Calculated properties

Experimentally, MgAl2O4 (cubic spinel, Fd-3m) has a highest zone-centre phonon of 768 cm⁻¹ (single crystal, confocal Raman). Experimentally, MgAl2O4 (spinel, Fd-3m) has a standard entropy of 19.3 cal/(mol K) (298 K) and a heat capacity of 113 J/(mol K). harmonic phonons in HSE06 (as a correction to r²SCAN's) predicts that calcium ferrite-type magnesium aluminum oxide (MgAl2O4) in Pnma has a lattice vibrational entropy at 298 K from HSE06 harmonic phonons of 86.1 J/(mol K), an isochoric phonon heat capacity at 298 K (harmonic, HSE06 hybrid functional) of 116.9 J/(mol K), an upper edge divided by lower edge of the lowest-frequency gap in the HSE06 phonon spectrum (set to 1 without a gap) of 1, a highest Γ-point phonon frequency without LO-TO splitting (HSE06) of 866 cm-1, a minimum phonon frequency ω_min from the HSE06 hybrid functional (negative if imaginary, otherwise 0) of 0 cm-1 and a lowest zone-center optical phonon frequency (HSE06, imaginary shown as negative) of 115 cm-1.
harmonic phonons in HSE06 (with PBEsol+U's Born charges) predicts that molybdenum sesquioxide (Mo2O3) in R-3c has a lattice vibrational entropy at 298 K from HSE06 harmonic phonons of 86.0 J/(mol K), an isochoric phonon heat capacity at 298 K (harmonic, HSE06 hybrid functional) of 92.5 J/(mol K), an upper edge divided by lower edge of the lowest-frequency gap in the HSE06 phonon spectrum (set to 1 without a gap) of 1.16, a highest Γ-point phonon frequency without LO-TO splitting (HSE06) of 742 cm-1, a minimum phonon frequency ω_min from the HSE06 hybrid functional (negative if imaginary, otherwise 0) of 0 cm-1 and a lowest zone-center optical phonon frequency (HSE06, imaginary shown as negative) of 147 cm-1.